Calculations on copper aluminum telluride (CuAlTe₂) (I4̄2d, tetragonal) (temperature: 300) with Boltzmann equation in r2SCAN+rVV10 yield a r2SCAN BTE lattice thermal conductivity at 300 K, averaged over x, y and z of 11.03 W m-1 K-1, a smallest eigenvalue of the κL tensor at 300 K (r2SCAN-BTE) of 10.77 W m-1 K-1, a highest-to-lowest directional ratio of lattice thermal conductivity κl at 300 K obtained by solving the BTE with r2SCAN force constants of 1.04, a mean relative spectral width of the phonon modes at 300 K from Boltzmann transport theory at the r²SCAN level of 0.93 % and an off-diagonal share of the lattice thermal conductivity at 300 K from r2SCAN Boltzmann transport of 0.99 %. Experimentally, CuAlTe2 (I-42d) has a thermal conductivity of 5.6 W/(m K) (300 K, less the electrons' part). With r2SCAN+rVV10 with HSE06 band edges, we obtain for a Si substitutional on Ga in GaInCuAgTe₄ (I4̄, tetragonal) (under the most favorable growth conditions for the defect) a defect formation energy of the +1 charge state for EF at the valence band edge of 0.04 eV, a defect formation energy of the 0 charge state for EF at the valence band edge of 1.14 eV and a defect formation energy of the -1 charge state for EF at the valence band edge of 2.28 eV. With HSE06, we obtain for a Cu interstitial defect adjacent to an Al substitutional on Si in alpha-quartz silicon dioxide a binding energy of the complex (positive means attraction) for (Al_Si–Cuᵢ)[1+] formed from Al_Si[1-] + Cuᵢ[2+] of 2.72 eV and a binding energy of the complex (positive means attraction) for (Al_Si–Cuᵢ)[0] formed from Al_Si[1-] + Cuᵢ[1+] of 1.46 eV. Calculations on TiCo3 on α-Ga2O3(0001) with r2SCAN with HSE06 band edges (remark: this method failed its lab check) yield a φBn of 0.20 eV and a φBp of 4.43 eV. With r2SCAN+rVV10, we obtain for TaAs(101) (I4₁md)/Fe₃Al₂Si₃(001) (P1̄) (remark: this method failed a lab check: work of separation) a W_sep of 3.30 J/m^2. With r²SCAN, we obtain for CuGd₂NaS₄ (Cmcm, orthorhombic) an electron DOS mass mde of 1.3 m_0, a CB effective density of states at 300 K of 3.9e+19 per cm³, an energy offset of the next same-spin conduction band of 0.00 eV, an effective mass of holes of 1.1 m_0, a valence band DOS mass of 2.0 m_0 and a Nv at 300 K of 7e+19 per cm³. Calculations on ordered In₀.₅Al₀.₅As (P3m1, trigonal) (fixed GaAlAs₂ cell) with GW (G0W0@r2SCAN) yield a computed direct band gap of 1.636 eV. Calculations on SrHgAs2O7 (P-1) with r²SCAN yield a B0 of 71 GPa.